Simulation summary

Calculations on montroydite (HgO) (Pnma, No. 62) (under biaxial strain of +1% in the (001) plane) with HISS yield a calculated minimum direct band gap of 3.722 eV.
With HSE12s, we obtain for TlSeS (P21/c, No. 14) (at p = 1.5 GPa) a calculated minimum direct band gap of 1.533 eV.
With r2SCAN0, we obtain for CdGeTeO6 (P312, No. 149) a calculated minimum direct band gap of 5.784 eV.
Calculations on Zn2HgCdS4 (R3m, No. 160) with DFT-PBEsol yield a calculated minimum direct band gap of 0.599 eV.
Calculations on Hg3Cd2S3Se2 (Imm2, No. 44) (under biaxial strain of +1.2% in the (001) plane) with DFT-HSE06 yield a calculated minimum direct band gap of 0.718 eV, a strain energy Es of 1.139 meV atom⁻¹ and an average in-plane stress (σxx + σyy)/2 (tensile > 0) of 0.558 GPa.
Calculations on the CuRbCl3 (100) surface (I4/mmm, No. 139) (13.6 Å thick) with HISS yield a calculated minimum direct band gap of 0.541 eV.
With PBEsol+SOC, we obtain for IrTaGe (F-43m, No. 216) ((110)-plane biaxial strain: +2%, cell clamped out of plane) a calculated minimum direct band gap of 1.355 eV.
Calculations on In2Ca3O6 (I4/mmm, No. 139) with WC yield a calculated minimum direct band gap of 1.924 eV.
Calculations on the Bi2Ba5O2 (010) surface (C2/m, No. 12) (5.5 Å thick) with HISS yield a calculated minimum direct band gap of 0.175 eV.
Experiment gives unstrained ZnO (P63mc) a band gap of 3.4 eV. Calculations on rocksalt ZnO (under biaxial strain of +1.5% in the (110) plane) with TASK yield a calculated minimum direct band gap of 3.640 eV.
Calculations on the ReCs3O4 (100) surface (I-42m, No. 121) (13.4 Å thick) with DFT-PBEsol yield a calculated minimum direct band gap of 1.185 eV.
With HSE06@PBE, we obtain for HfGeO4 (Pc, No. 7) a calculated minimum direct band gap of 5.520 eV.
With GLLB-SC, we obtain for TiBaS4 (C2/c, No. 15) (under biaxial strain of -1% in the (100) plane) a calculated minimum direct band gap of 2.610 eV.
With SCAN0, we obtain for SnAg2S2Te (Cmc21, No. 36) (uniaxial strain ε = +1% along [100]) a calculated minimum direct band gap of 1.988 eV.
Calculations on AlB2N3 (Cmc21) (at 8 GPa) with MN12-SX yield a calculated minimum direct band gap of 6.301 eV.
Calculations on alpha-CF4 (C2/c, No. 15) (at p = 3 GPa) with PBEsol+D3(BJ) yield a calculated minimum direct band gap of 10.57 eV.